We ran HSE06 on K4Au6S5 (P-62c) and found that its calculated band gap is 2.29 eV. We ran HSE06 on Ba3SiO (Pm-3m) and found that its calculated band gap is 0.00 eV. Experimentally, Ba3SiO (orthorhombic inverse perovskite, Pnma) has a band gap of 0.62 eV (ceramic, 300 K, diffuse reflectance). When Ta3WO6 (R3) is calculated with HSE12, the calculated band gap is 0.00 eV. We ran HSE06 on InOsO4 (P21/c) and found that its calculated band gap is 1.71 eV. When a (110)-oriented surface of aluminium monoxycarbide (Al2CO) (I-42d) (9.4 Å slab) is calculated with HSEsol, the calculated band gap is 2.14 eV. When titanium orthosilicate (TiSiO4) (Cmmm) is calculated with PBEsol, the calculated band gap is 1.08 eV. We ran HSE06 on NiIr2Pd (R-3m) and found that its calculated band gap is 0.00 eV. We ran SOGGA on the (110) surface of Ba2MgSeO6 (Fm-3m) (5.6 Å film) and found that its calculated band gap is 1.42 eV.